Simulation summary

When Ca4Te3S (Pm-3m) is calculated with LDA, the harmonic average of the effective mass of holes over crystal directions is 0.309 m_e. When ZnSe (zinc selenide) is calculated with GGA-PBEsol, the harmonic average of the effective mass of holes over crystal directions is 0.216 m_e, the Hill-averaged shear modulus G_H is 28.78 GPa, the polycrystalline Young's modulus (Hill) is 75.25 GPa, the C11 is 88.94 GPa and the C12 is 53.06 GPa. Experimentally, it has a hole mass of 0.6 m_e (zincblende), a shear modulus of 29.1 GPa, a Young's modulus of 70 GPa (polycrystal, CVD), a C11 of 89.5 GPa (zinc blende) and a C12 of 48.8 GPa (298 K). When rock-salt strontium sulfide (Fm-3m, No. 225) (-1% [001] uniaxial strain) is calculated with optB86b-vdW, the harmonic average of the effective mass of holes over crystal directions is 0.517 m_e, the strain energy E_s is 1.131 meV/atom and the longitudinal stress in uniaxial tension (+) or compression (−) is -1.278 GPa. We ran optB88-vdW on AlLuLa2O6 (C2/m, No. 12) (-1.2% [010] uniaxial strain) and found that its harmonic average of the effective mass of holes over crystal directions is 1.359 m_e. When cubic zinc sulfide is calculated with GLLB-SC, the harmonic average of the effective mass of holes over crystal directions is 0.409 m_e. Measurements on it find a hole mass of 0.59 m_e (zincblende, 300 K). When zinc-blende cadmium sulfide (F-43m, No. 216) is calculated with GGA-PBEsol, the harmonic average of the effective mass of holes over crystal directions is 0.264 m_e, the Hill-averaged shear modulus G_H is 17.50 GPa, the polycrystalline Young's modulus (Hill) is 47.95 GPa, the C11 is 74.34 GPa and the C12 is 55.08 GPa. Measurements on CdS (P63mc) find a Young's modulus of 42 GPa. Measurements on CdS (hexagonal, P63mc) find a shear modulus of 15 GPa (293 K, polycrystal average from single-crystal data). Measurements on CdS (phase not stated) find a hole mass of 0.8 m_e (weighted average). We ran optB86b-vdW on AlIn2N3 (I-4m2, No. 119) and found that its harmonic average of the effective mass of holes over crystal directions is 0.184 m_e. When ScAl2N3 (P3m1) (+1% uniaxial strain along [0001]) is calculated with GLLB-SC, the harmonic average of the effective mass of holes over crystal directions is 0.877 m_e.